Simulation summary

compound, symmetry, case, theory, remark, result, experiment
monoclinic Cu2Cd3O5, "C2/c, #15", start: r²SCAN+U, spin-polarised G0W0@r2SCAN+U (with r2SCAN+U's spin-orbit coupling added), -, lowest unoccupied d level relative to the conduction band minimum from G₀W₀ on top of r²SCAN+U including spin-orbit coupling 1.81 eV, -
Cs2GaP3O10, P21/c, -, r²SCAN, -, theoretical smallest direct gap 5.22 eV, -
cubic Ni2Si (dinickel silicide), "Fm-3m, #225", lattice fixed to that of Ir2Si, LAK, -, theoretical band gap E_g 0.0 eV, "unstrained Ni2Si (Pnma): band gap 0 eV (metallic, no gap)"
3C-silicon carbide, "F-43m, #216", -, r²SCAN, -, direction-averaged coefficient of linear thermal expansion (CLTE) at 300 K 2.5 ppm/°C; average linear CTE (300–1000 K) 4.3 ppm/°C; fully quasi-harmonic thermal expansion coefficient at 300 K 2.5 ppm/°C; Grüneisen parameter γ at 300 K 0.77; thermal pressure coefficient at 300 K 1.6 MPa/K; zero-point volume expansion 0.81 % of volume, linear thermal expansion coefficient 4.2 10⁻⁶/K (3C); SiC (phase not stated): Grüneisen parameter 0.76 (300 K)
BaU2S5, P21/c, -, r²SCAN, -, ΔE_f -2.0 eV per atom, -
hexagonal SrPd3Bi3, "P63/m, #176", -, r2SCAN+rVV10, -, nearest-neighbour Pd–Bi distance 2.74 Å; nearest-neighbour Sr–Pd distance 3.24 Å, -
monoclinic MoRh2Pt2, "C2/m, #12", -, r²SCAN, -, volume 15 A^3/atom, -
rhombohedral Al2W5, "R-3m, #166", -, GGA-PBEsol, -, electronic density of states near the Fermi level (within about 0.2 eV) 0.772 states/eV per atom; Hill shear modulus 77.52 GPa; Hill-averaged Young's modulus 208.7 GPa; second-order elastic constant C11 386.1 GPa; second-order elastic constant C12 166.2 GPa; second-order elastic constant C13 116.9 GPa, -
triclinic Pb2CoPoO6, "P-1, #2", -, r2SCAN+U, -, DOS effective mass m_d* of the conduction band 1.9 m_e; effective density of states for electrons at T = 300 K 6.8e+19 cm^-3; separation between the lowest conduction band and the next one of the same spin 0.83 eV; hole mass 2.1 m_e; valence-band density-of-states effective mass 3.7 m_e; N_v at 300 K 1.8e+20 cm^-3, -
orthorhombic VRuIr, "Cmcm, #63", -, r²SCAN, -, ρλ product along the least favorable axis 10.9 ×10⁻¹⁶ Ω m², -
Sc3C2, R-3m, -, r2SCAN+rVV10, -, ⟨q_Bader⟩(Sc) 1.50 e; ⟨q_Bader⟩(C) -2.24 e, -
cubic V2IrAl, "F-43m, #216", -, HSE, -, theoretical spin-resolved band gap (one channel) 1.15 eV, -
D019 WCo3, "P63/mmc, #194", (0001)-plane biaxial strain: -1%, PET-OMat-S (machine-learned potential), -, volume 11 A^3/atom, unstrained WCo3 (P63/mmc): volume 11.69 Å³/atom (diffraction)
CoPd5Pb3BiSe4, P1, -, r²SCAN, the magnetic order is undecided, magnetic moment 0.1 μB/atom, -
InAlPAs, Pmm2, -, r²SCAN, -, unit cell dimension a 4.071 Å; b-axis lattice constant 4.098 Å; c-axis length 5.792 Å; volumetric mass density 4.257 g/cm³; avg. NN distance r_NN 2.455 Å; shortest P–neighbor distance in the first coordination shell 2.403 Å, -
orthorhombic RhPtGe2, "Pmn21, #31", -, r²SCAN, -, PDOS(E_F) of rhodium 4d orbitals per eV per atom of Rh 0.18; PDOS(E_F) of platinum 5d orbitals per eV per atom of Pt 0.083; PDOS(E_F) of germanium 4s orbitals per eV per atom of Ge 0.023; PDOS(E_F) of germanium 4p orbitals per eV per atom of Ge 0.11, -
tetragonal Ti2Ni2AlSb, "I-42d, #122", holes, r2SCAN+SOC, "The undoped crystal's own electrons and holes change the coefficient by 10 μV/K or more up to 10¹⁹ per cm³ at 600 K and up to 10²⁰ at 900 K, and the second set's often at heavier doping and lower temperature too. Those values, of which some even have their sign reversed, hang on the gap, and on giving electrons and holes the same relaxation time. HSE06 gives these bands a gap of 0.79 eV", absolute Seebeck coefficient S(T = 300 K) at doping level N = 1e+18 cm⁻³ 752 μV/K; absolute Seebeck coefficient S(T = 300 K) at doping level N = 1e+19 cm⁻³ 554 μV/K; absolute Seebeck coefficient S(T = 300 K) at doping level N = 1e+20 cm⁻³ 357 μV/K; absolute Seebeck coefficient S(T = 300 K) at doping level N = 1e+21 cm⁻³ 168 μV/K, -
CsBi4Te6, C2/m, -, r²SCAN, -, energy of cohesion 2.57 eV per atom, -
InGeSiP, Pmn21, -, r2SCAN+rVV10, -, ε(0) 13, -
orthorhombic TaNb2W2Mo, "Cmmm, #65", -, PET-OMAD-S (machine-learned potential), without LO-TO splitting, ω_max(Γ) 228 cm-1, -
Ga2Al3N5, Imm2, +6.75% shear strain between [001] and [100], GGA-PBEsol, -, hole effective mass (harmonic mean over directions) 0.592 m_e; strain energy 25.64 meV/atom; shear stress τ 11.23 GPa, -
cubic Ba2MgMoO6, "Fm-3m, #225", at T = 600 K, r²SCAN, -, frequency below which phonons contribute 50% of κ_L 64 cm-1; frequency below which phonons contribute 90% of κ_L 277 cm-1, -
C7H4NiO2S7, C2/c, at 4 GPa, optB88-vdW+U, doubtful: the gap is so narrow that the bands may be inverted, electron band mass 1.98 m_e, -
"melt-quenched amorphous Al2O3–TiO2 (42.9 mol% Al2O3, 57.1 mol% TiO2)", -, -, r2SCAN+rVV10, a learned potential made the glass; this method failed its lab check; its conductivities tend to be low, Allen–Feldman thermal conductivity κ_AF at T = 600 K 1.68 W/(m·K), -
tetragonal TiIrCoGe, "I-4m2, #119", "ε_[001] = +2%, uniaxial", HSE, -, theoretical band gap E_g 0.0 eV, -
rhombohedral Sr4P2IBr, "R-3m, #166", -, r2SCAN+rVV10, -, C11 69.4 GPa; C12 19.1 GPa; C13 20.4 GPa; C33 50.0 GPa; C44 21.6 GPa; C14 -4.9 GPa, -
orthorhombic LaGaSe2, "Pmc21, #26", -, HSE, -, unit cell dimension a 4.248 Å; b-axis lattice constant 5.847 Å; c-axis length 7.975 Å; volumetric mass density 6.147 g/cm³; avg. NN distance r_NN 2.680 Å; shortest interatomic distance d_min 2.485 Å, -
orthorhombic BaSrAl4O8, "Imm2, #44", at T = 300 K, r²SCAN, -, frequency below which phonons contribute 50% of κ_L 65 cm-1; frequency below which phonons contribute 90% of κ_L 392 cm-1, -
triclinic SiGeSe4O12, "P-1, #2", -, r²SCAN, doubtful, hole effective mass (harmonic mean over directions) 3.501 m_e, -
CoPt2Ni3, P3m1, "(11-20) surface, 5.3 Å film", GGA-PBEsol, -, theoretical band gap E_g 0.0 eV, -
hexagonal Y3RhAu2Zn3, "P-62m, #189", -, r²SCAN, -, yttrium electric field gradient (V_zz) -1.82 ×10²¹ V/m²; EFG asymmetry (Y) 0.34; rhodium electric field gradient (V_zz) -1.59 ×10²¹ V/m²; EFG asymmetry (Rh) 0.00; zinc electric field gradient (V_zz) 2.95 ×10²¹ V/m²; EFG asymmetry (Zn) 0.06, -
rhombohedral MnGaF6, "R-3, #148", -, PBEsol+DMFT, -, largest long-lived d-shell local moment in the paramagnetic state 3.906 Bohr magnetons; largest instantaneous d-shell moment m_inst 3.950 Bohr magnetons, -